Computed values

crystal; symmetry; functional; linear CTE α_avg (300 K) [10⁻⁶/K]; Grüneisen γ(300 K); constant-pressure heat capacity (Cp) at 300 K [J/(mol K)]; standard entropy at 298.15 K [J/(mol K)]; expt.
CuAgB2S4; I-4; PET-OMAD-S (machine-learned potential); 7.939; 1.179; 160.32; 183.76; -
Si3CO8; C2; r2SCAN; 11.12; 0.624; 167.5; 150.4; -
CsCl-type CsI; Pm-3m; PBEsol; 50.32; 2.152; 54.46; 122.90; linear thermal expansion coefficient 49 10⁻⁶/K (293 K), Grüneisen parameter 1.94 (CsCl type, 286 K, from expansion, bulk modulus and heat capacity, ultrasonic pulse), heat capacity 51.87 J/(mol K) (298 K), standard entropy 123.1 J/(mol K) (298.15 K, evaluated compilation)
osbornite (titanium nitride) (TiN); -; PBEsol; 6.754; 1.845; 37.42; 29.98; linear thermal expansion coefficient 9.35 10⁻⁶/K (cubic), heat capacity 37.07 J/(mol K) (rock-salt, 298 K), standard entropy 30.3 J/(mol K) (B1, 298.15 K)